Simulation summary

MnCr2Se6 [C2/m] by r2SCAN+rVV10 → square root of the per-axis mean-square displacement (MSD) of Mn at 298 K 0.093 Å, square root of the per-axis mean-square displacement (MSD) of Cr at 298 K 0.102 Å, square root of the per-axis mean-square displacement (MSD) of Se at 298 K 0.096 Å
CaGa2Sb2 [P6_3/mmc, #194] by r2SCAN+rVV10 → ρλ product along the least favorable axis 374 ×10⁻¹⁶ Ω m²
RbK2HfI8 [P2/m, #10] by r2SCAN+rVV10 → mean atomic volume 46.8 Å³ per atom
ordered Ta1.8Nb0.2O5 [I-4, #82] by DFT (r2SCAN) → ab-plane effective electron mass 4.0 mₑ, m_e* along c 0.73 mₑ
SrAg2GeS4 [I222, #23] by an optimally tuned hybrid with spin-orbit coupling → calculated E_gap 1.78 eV [observed: SrAg2GeS4 (tetragonal Ag2BaGeS4 type, I-42m): band gap = 1.73 eV (powder, diffuse reflectance)]
Ti3NbPd2 [P4/mmm, #123] by DFT (r2SCAN) → stiffness matrix element C33 227.9 GPa, stiffness matrix element C44 48.15 GPa, free-carrier plasma energy averaged over all directions 4.422 eV, ħω_p,ab 4.776 eV, c-axis unscreened plasma energy 3.611 eV, mean ρ_0 × λ over crystal directions 8.507 10⁻¹⁶ Ω m²
KLi2Au2As2 [R-3m, #166] by DFT (r2SCAN) → g(E_F) 0.14 per eV per atom
WSeS [P-6m2, #187], vacant S site, growth conditions giving the lowest defect formation energy by r2SCAN+rVV10 with HSE06 band edges → defect formation energy at the valence band maximum (q = 0) 2.28 eV, defect formation energy at the valence band maximum (q = -1) 3.24 eV, defect formation energy at the valence band maximum (q = -2) 4.95 eV